## RhPb in P63/mmc, lattice parameters set to RhSn values
PET-OMat-S (machine-learned potential) results
lowest zone-center optical phonon frequency (negative if imaginary): 117.7 cm⁻¹

## Ta2WCu in P4/mmm
PBEsol results
lowest zone-center optical phonon frequency (negative if imaginary): 101.8 cm⁻¹
ρ_ph(300 K) in the ab plane: 29.81 micro-ohm cm
ρ_c (phonon-limited, 300 K): 24.82 micro-ohm cm
electron-phonon interaction constant lambda: 0.638
average distance an electron travels between collisions at 300 K: 4.059 nm

## Ti2PtAl in P3m1
EAM (force field) results
remark: doubtful: it relaxed to a cell whose proportions differ from the given one's by over 8%
lowest zone-center optical phonon frequency (negative if imaginary): 53.30 cm⁻¹

## marcasite-type RuAs2 in Pnnm, +2% biaxial strain in the (001) plane
PBEsol results
lowest zone-center optical phonon frequency (negative if imaginary): 124.9 cm⁻¹
direction-averaged lattice contribution to the thermal conductivity at 300 K: 25.09 W/m-K
average κ_L at 300 K (isotopically pure): 26.55 W/m-K
measured: unstrained RuAs2 (Pnnm): thermal conductivity 16 W/(m K) (polycrystal, 295 K, laser flash)

## PbAs2O6 in P-31m, lattice parameters set to PbSb2O6 values
PBEsol results
lowest zone-center optical phonon frequency (negative if imaginary): 42.23 cm⁻¹

## TaNb2C3 in Immm, +1% biaxial strain parallel to (001)
r2SCAN results
lowest zone-center optical phonon frequency (negative if imaginary): 123.4 cm⁻¹

## CaGeN2 in R-3m
PBEsol results
lowest zone-center optical phonon frequency (negative if imaginary): 125.7 cm⁻¹
relative permittivity ε_r (electronic contribution, averaged over directions): 5.330
n_∞ (orientational average): 2.309

## InGaPAs in P3m1
PBEsol results
lowest zone-center optical phonon frequency (negative if imaginary): 52.15 cm⁻¹
direction-averaged lattice contribution to the thermal conductivity at 300 K: 27.53 W/m-K
in-plane (⊥ c) lattice thermal conductivity at 300 K: 29.25 W/m-K
κ_L,c(300 K): 24.10 W/m-K
average κ_L at 300 K (isotopically pure): 27.84 W/m-K

## MgSb2 in I4/mcm
r2SCAN results
lowest zone-center optical phonon frequency (negative if imaginary): -45.68 cm⁻¹

## fluorite-type NbH2 in Fm-3m, uniaxial [001] strain of +2.4%, laterally clamped
r2SCAN results
lowest zone-center optical phonon frequency (negative if imaginary): 1012 cm⁻¹
ρ_ph(300 K) in the ab plane: 15.48 micro-ohm cm
ρ_c (phonon-limited, 300 K): 13.61 micro-ohm cm
electron-phonon interaction constant lambda: 0.480
average distance an electron travels between collisions at 300 K: 6.020 nm

## ordered In0.5Al0.5Sb in P-4m2
PBEsol results
lowest zone-center optical phonon frequency (negative if imaginary): 47.02 cm⁻¹
direction-averaged lattice contribution to the thermal conductivity at 300 K: 13.27 W/m-K
in-plane (⊥ c) lattice thermal conductivity at 300 K: 14.40 W/m-K
κ_L,c(300 K): 11.01 W/m-K
average κ_L at 300 K (isotopically pure): 13.36 W/m-K

## AgCuTi in P3m1
r2SCAN results
lowest zone-center optical phonon frequency (negative if imaginary): 71.84 cm⁻¹

## AlWRuC in P-6m2
PBEsol results
lowest zone-center optical phonon frequency (negative if imaginary): 44.49 cm⁻¹

## AlB2-type ScB2 in P6/mmm, +0.8% biaxial strain in the (10-10) plane
CHGNet 0.3.0 (machine-learned potential) results
lowest zone-center optical phonon frequency (negative if imaginary): 286.9 cm⁻¹

## InGa6As7 in R3m
PET-MAD-S 1.6+D3(BJ) (machine-learned potential) results
lowest zone-center optical phonon frequency (negative if imaginary): 31.28 cm⁻¹

## ScAuO2 in P63/mmc
PBEsol results
lowest zone-center optical phonon frequency (negative if imaginary): 49.94 cm⁻¹
direction-averaged lattice contribution to the thermal conductivity at 300 K: 10.51 W/m-K
in-plane (⊥ c) lattice thermal conductivity at 300 K: 9.362 W/m-K
κ_L,c(300 K): 12.79 W/m-K
average κ_L at 300 K (isotopically pure): 10.51 W/m-K